Simulation summary

Compound, Space group, Case, Method, Remark, Result, lab value
Im-3m W(111) on P-3m1 MgAl2C2(0001), -, -, r2SCAN+rVV10, this method failed a lab check: work of separation, interfacial work of separation 2.69 J/m2, -
rhombohedral Y₃ZrIr₈, R3m, -, r²SCAN, -, real part ε_1 of the complex permittivity for 633 nm light -8.1; imaginary part of the relative permittivity at 633 nm 46, -
BaNbO₃(110) on top of LaFeO₃(100), -, -, r2SCAN+rVV10, -, minimum atom–atom distance between film and substrate 1.97 Å, -
CuCdGaS3, Cm, -, r2SCAN+rVV10, -, mean atomic volume 20 Å^3/atom, -
orthorhombic BaAgAuS₂, Cmme, -, r²SCAN, -, average second-order on-site IFC of Ag atoms 30 N/m; average second-order on-site IFC of Ba atoms 50 N/m; average second-order on-site IFC of Au atoms 112 N/m; average second-order on-site IFC of S atoms 94 N/m, -
trigonal dithallium selenide, P31m, -, "MPB, on r2SCAN with the gap of HSE06", -, minimum center-to-center spacing of two waveguides at a wavelength of 1310 nm 681 nm, -
orthorhombic NpSi, Pnma, -, r²SCAN, -, ρλ along the worst axis 28.1 ×10⁻¹⁶ Ω m²; spin polarisation of the current -15 %, -
trigonal Mn₆CN₂, P3̄1m, at 15 GPa, GGA-PBEsol, -, "electronic DOS in a window of about ±0.2 eV centered on the Fermi energy 0.993 states/eV per atom; spin polarization near E_F 16.50 %; largest local spin magnetic moment μ_spin 1.580 μB; magneto-crystalline anisotropy energy per atom (positive values indicate an easy axis) 0.046 meV/atom; volumetric magnetocrystalline anisotropy K_mc (positive for easy axis, negative for easy plane) 0.827 MJ/m³; μ_orb of the most magnetic element 0.007 μB", -
2D heterostructure HfS₂/GeSe, -, -, HSE06 with r2SCAN's spin-orbit shift, "unreliable, as it has next to no gap", theoretical E_g(bottom layer) 1.819 eV; theoretical E_g(top layer) 2.007 eV, -
orthorhombic TaNbVMo, Imm2, -, r²SCAN, -, Nb NQCC (absolute value) 19.1 MHz; highest-frequency Nb NQR line 3.15 MHz; V-site V_zz -0.53 ×10²¹ V/m²; V-site field-gradient asymmetry parameter 0.84; V NQCC (absolute value) 0.661 MHz; highest-frequency V NQR line 0.131 MHz, -
Pb4GeSe3Te2, R-3m, on the lattice of Pb4SnSe3Te2, r²SCAN, doubtful, harmonic mean of the directional hole effective masses 0.134 m0, -
tetragonal NbTi₄N₅, I4/mmm, -, SevenNet-0 (machine-learned potential), -, polycrystalline shear modulus in the Voigt-Reuss-Hill approximation 119.7 GPa; E_Hill 316.2 GPa; single-crystal elastic constant C11 454.5 GPa; single-crystal elastic constant C12 306.7 GPa; single-crystal elastic constant C13 127.1 GPa; single-crystal elastic constant C33 615.7 GPa, -
rhombohedral Ni₂Cu₅, R3̄m, -, GGA-PBEsol, -, net magnetization 0.1 μB/atom, -
LaTaO4, I41/a, at 5 GPa, GGA-PBEsol, -, mean atomic volume 13 Å^3/atom, LaTaO4 (Cmc21) at ambient pressure: volume = 13.61 Å³/atom (diffraction)
tetragonal MoPtNi₂, I4̄m2, -, MACE-MPA-0 (machine-learned potential), -, lowest zone-center optical phonon frequency (negative if imaginary) 145.7 cm^-1, -
amorphous Al0.9Hf0.1O1.55 on 4H-SiC, -, -, dielectric-dependent PBE0, a learned potential made the glass, theoretical gate dielectric bandgap 7.107 eV, -
monoclinic Cs₂PbCe₂Se₆, C2/m, -, r2SCAN+rVV10, -, average Bader volume per Cs atom 39.2 Å3; average Bader volume per Pb atom 26.4 Å3; average Bader volume per Ce atom 19.7 Å3; average Bader volume per Se atom 38.7 Å3, -
monoclinic ScMoO₄Cl, C2/m, -, r²SCAN, -, d_NN(Mo–O) 1.76 Å; d_NN(Sc–O) 2.06 Å; d_NN(Sc–Cl) 2.52 Å, -
monoclinic Mn₂NbO₃(PO₄), Cm, -, r2SCAN+U, -, Nb NQCC (absolute value) 67.2 MHz; highest-frequency Nb NQR line 10.3 MHz; P-site V_zz 2.59 ×10²¹ V/m²; P-site field-gradient asymmetry parameter 0.57, -
trigonal PdZnSb₂, P3̄m1, -, SevenNet-l3i5 (machine-learned potential), -, single-crystal elastic constant C44 11.35 GPa; ν_H 0.412; longitudinal acoustic velocity (polycrystalline average) 3.395 km s⁻¹; transverse elastic wave velocity in the polycrystal 1.313 km s⁻¹; elastic-constant Debye temperature T_D 158.0 K, -
NiIr4ZnGa2, P4/mmm, -, r²SCAN, -, mean atomic volume 13 Å^3/atom, -
orthorhombic disodium triselenide, Pnma, "interstitial H atom (Hᵢ), in the growth that favours it most", r2SCAN with HSE06 band edges, -, formation energy ΔE_f with the Fermi level at the center of the bandgap 1.30 eV, -
rhombohedral YOF, R-3m, interstitial Mo, HSE, further charges may be stable, "0–0 transition energy for hole capture starting from charge state +1 4.14 eV; reorganization energy for hole capture by the q = +1 defect 1.23 eV; average phonon energy for hole capture in charge state +1 48 meV; S (Huang–Rhys, lower bound) for h⁺ capture at q = +1 25.5; classical barrier for nonradiative hole capture in charge state +1 1.72 eV; vertical emission energy for radiative hole capture by the +1 state 2.91 eV", -
tetragonal TiWGe, P4/nmm, -, GGA-PBEsol, -, mean atomic volume 15 Å^3/atom, -